Q: What does r2SCAN give for Cu$_{5}$Zn$_{3}$ (P4/mmm, tetragonal)?
A: The average volume per atom is 12 Å^3/atom.

Task: estimate the HSE06 result for La3Ni2S6 (I4/mmm) (+1.2% biaxial strain in the (001) plane) (remark: doubtful: this method may have relaxed the cell to another structure than the given one).
Answer: electronic density of states near the Fermi level (within about 0.4 eV) 0.170 states/eV per atom

Q: What does GW (G0W0@r2SCAN) give for Cu$_{2}$GaAlSe$_{4}$ (I$\bar{4}$2m, tetragonal)?
A: The spectral weight of the quasiparticle peak at the VBM is 0.72 and the CBM quasiparticle weight Z is 0.79.

Task: estimate the r2SCAN result for Ta12MoO33 (C2).
Answer: incompressibility 189 GPa

Q: What does HSE06 give for BaSrNi$_{2}$S$_{6}$ (P$\bar{3}$m1, trigonal) (SL with (m, n) = (2, 2)) (remark: doubtful)?
A: The theoretical band gap is 0.5 eV.

Task: estimate the r2SCAN+rVV10 result for MgO(100) [Fm$\bar{3}$m] covered by W(100) [Im$\bar{3}$m] (remark: this method failed a lab check: work of separation).
Answer: interface separation energy 0.957 J m-2

Task: estimate the PET-OMat-S (machine-learned potential) result for MnFe2Pt2Ni5 (P4mm) (-1.2% uniaxial strain along [001]).
Answer: average volume per atom 12 Å^3/atom

Task: estimate the r2SCAN result for MoNi$_{14}$Pt (Amm2, orthorhombic).
Answer: N(E$_{F}$) including spin-orbit coupling 1.06 per eV per atom

Task: estimate the PBEsol result for rock salt TiC (Fm$\bar{3}$m, cubic).
Answer: electronic density of states near the Fermi level (within about 0.2 eV) 0.149 states/eV per atom

Task: estimate the r2SCAN+rVV10 result for Co$_{2}$GeTe$_{5}$ (C2/m, monoclinic).
Answer: heat of formation -0.1 eV atom⁻¹

Q: What does r2SCAN give for Ra$_{3}$IrO$_{6}$ (C2/m, monoclinic)?
A: The magnetic moment per atom is 0.0 μB per atom.

Task: estimate the r2SCAN result for La$_{2}$In$_{3}$ (Fdd2, orthorhombic).
Answer: colour parameter L* 77, CIE 1976 a* coordinate 1, color parameter b* 0.00 and C* 2

Q: What does r2SCAN give for BaAg$_{2}$AlS$_{4}$ (I222, orthorhombic)?
A: The shear modulus of elasticity is 22.2 GPa, the Young's modulus is 58.4 GPa, the Poisson's ratio (μ) is 0.32, the ρ is 4.60 g cm⁻³, the K is 50.5 GPa and the elastic anisotropy index Aᵁ is 0.35.

Task: estimate the r2SCAN+D3(BJ) result for CS$_{2}$ (R$\bar{3}$c, rhombohedral) (P = 1 GPa).
Answer: average volume per atom 23 Å^3/atom

Task: estimate the r2SCAN+rVV10 result for BaSr$_{5}$Te$_{6}$ (C2/m, monoclinic).
Answer: elastic stiffness C11 63.8 GPa, elastic stiffness C12 18.0 GPa, elastic stiffness C13 25.6 GPa, elastic stiffness C22 63.9 GPa, elastic stiffness C23 25.6 GPa and elastic stiffness C33 56.1 GPa

Q: What does r2SCAN+rVV10 give for NpPuBr6 (C2/m)?
A: The heat of formation is -1.9 eV atom⁻¹.

Task: estimate the r2SCAN+rVV10 with HSE06 band edges result for F-43m BP(110) on P42/nmc HfO2(100).
Answer: VBO (BP − HfO$_{2}$) 3.81 eV and CBO (BP − HfO$_{2}$) -0.543 eV

Task: estimate the HSE06 + SOC result for mobile holes (h⁺) in tetragonal Bi$_{4}$Ti$_{3}$O$_{12}$.
Answer: Seebeck coefficient α for a doping density of 1e+18/cm³ at 300 K 527 μV/K, Seebeck coefficient α for a doping density of 1e+19/cm³ at 300 K 329 μV/K, Seebeck coefficient α for a doping density of 1e+20/cm³ at 300 K 133 μV/K and Seebeck coefficient α for a doping density of 1e+21/cm³ at 300 K 19 μV/K

Q: What does HSE12s give for Hf$_{4}$Co$_{7}$Ge$_{6}$ (Im$\bar{3}$m, cubic)?
A: The electronic density of states near the Fermi level (within about 0.4 eV) is 0.513 states/eV per atom.

Q: What does r2SCAN shifted to the HSE06 gap give for KLiBeH$_{4}$ (P2$_{1}$/m, monoclinic)?
A: The direct absorption edge (α = 1 μm⁻¹) is 6.21 eV, the theoretical onset energy in excess of the band gap E$_{g}$ is 0.02 eV, the direct absorption edge (α = 10 μm⁻¹) is 6.34 eV, the linear absorption coefficient (direct transitions, 589 nm) is 0.00 per μm and the maximum theoretical PV efficiency for a 0.5-micrometer-thick absorber (direct absorption only) is 0.0 %.

Task: estimate the r2SCAN+D3(BJ) result for C$_{10}$H$_{6}$N$_{4}$O$_{4}$ (Fmmm, orthorhombic).
Answer: average volume per atom 9 Å^3/atom
In the lab, C10H6N4O4 (Fmmm) shows a volume of 9.86 Å³/atom (293 K, diffraction).

Q: What does HSE06 + SOC give for negative charge carriers (e⁻) in LiTlHPO$_{3}$ (C2, monoclinic)?
A: The peak thermoelectric power factor per relaxation time at 300 K is 13 ×10¹⁰ W/(m K² s), the peak thermoelectric power factor per relaxation time at 600 K is 21 ×10¹⁰ W/(m K² s) and the peak thermoelectric power factor per relaxation time at 900 K is 22 ×10¹⁰ W/(m K² s).

Task: estimate the r2SCAN+U result for Ba$_{4}$NiOs$_{2}$O$_{12}$ (R$\bar{3}$m, rhombohedral).
Answer: principal component of the electric field gradient at the nickel site -0.18 ×10²¹ V/m², EFG asymmetry parameter η at the Ni site 0.00, magnitude of the Ni quadrupole coupling constant 0.696 MHz and highest NQR transition frequency for Ni 0.348 MHz

Q: What does r2SCAN+U give for CaBiCr$_{2}$O$_{6}$ (Pmn2$_{1}$, orthorhombic)?
A: The Ca 3d projected DOS at the Fermi level (states/eV per Ca atom) is 0.010, the Bi 6s projected DOS at the Fermi level (states/eV per Bi atom) is 0.011, the Bi 6p projected DOS at the Fermi level (states/eV per Bi atom) is 0.028, the Cr 3d projected DOS at the Fermi level (states/eV per Cr atom) is 0.40 and the O 2p projected DOS at the Fermi level (states/eV per O atom) is 0.11.

Q: What does PBEsol give for D03 Fe$_{3}$Si?
A: The lowest Γ-point phonon frequency excluding acoustic modes (imaginary reported as negative) is 264.2 1/cm.

Q: What does r2SCAN give for ZrPdAs (Pmmn)?
A: The incompressibility is 156 GPa.

Q: What does r2SCAN give for La$_{2}$NiAl$_{7}$ (I4$_{1}$md, tetragonal)?
A: The mean atoms-in-molecules (AIM) charge on La is 1.36 e, the mean atoms-in-molecules (AIM) charge on Ni is -2.84 e and the mean atoms-in-molecules (AIM) charge on Al is 0.02 e.

Q: What does r2SCAN give for La$_{2}$ScMg (P4/mmm, tetragonal)?
A: The magnitude of the Sc quadrupole coupling constant is 9.75 MHz, the highest NQR transition frequency for Sc is 2.09 MHz, the principal component of the electric field gradient at the magnesium site is -0.11 ×10²¹ V/m², the EFG asymmetry parameter η at the Mg site is 0.00, the magnitude of the Mg quadrupole coupling constant is 0.506 MHz and the highest NQR transition frequency for Mg is 0.152 MHz.

Q: What does HSE06 give for the Al self-interstitial in GaAlP$_{2}$ (R3m, rhombohedral) (remark: further charges may be stable)?
A: The donor level (+1/0) above E$_{v}$ is 2.21 eV and the donor ionization energy (+1/0) is 0.05 eV.

Q: What does PBEsol give for neutral Ir on the Co site in IrCo (I4$_{1}$/amd, tetragonal) (36-site supercell)?
A: The electronic density of states near the Fermi level (within about 0.4 eV) is 1.245 states/eV per atom, the spin polarisation of the electronic states near the Fermi level is -12.92 %, the net spin magnetic moment per cell is 13.8 Bohr magnetons and the max. atomic spin moment m$_{s}$ is 1.069 Bohr magnetons.

Q: What does DD-RSH-CAM give for a vacant N site in orthorhombic MgGeN$_{2}$ (Pna2$_{1}$, orthorhombic) (4a site at (0.1, 0.14, 0.41))?
A: The triple donor level (+3/+2) above E$_{v}$ is 1.16 eV, the triple donor level (+3/+2) below E$_{c}$ is 3.69 eV, the double donor level (+2/+1) above E$_{v}$ is 1.20 eV, the double donor level (+2/+1) below E$_{c}$ is 3.66 eV, the donor level (+1/0) above E$_{v}$ is 3.43 eV and the donor ionization energy (+1/0) is 1.42 eV.

Q: What does HSE06 give for P on the La site in a-O$_{60}$La$_{40}$ (remark: this method failed its lab check; a learned potential made the glass)?
A: The standard deviation of the (+2/0) charge transition level above the VBM across sites is 0.17 eV.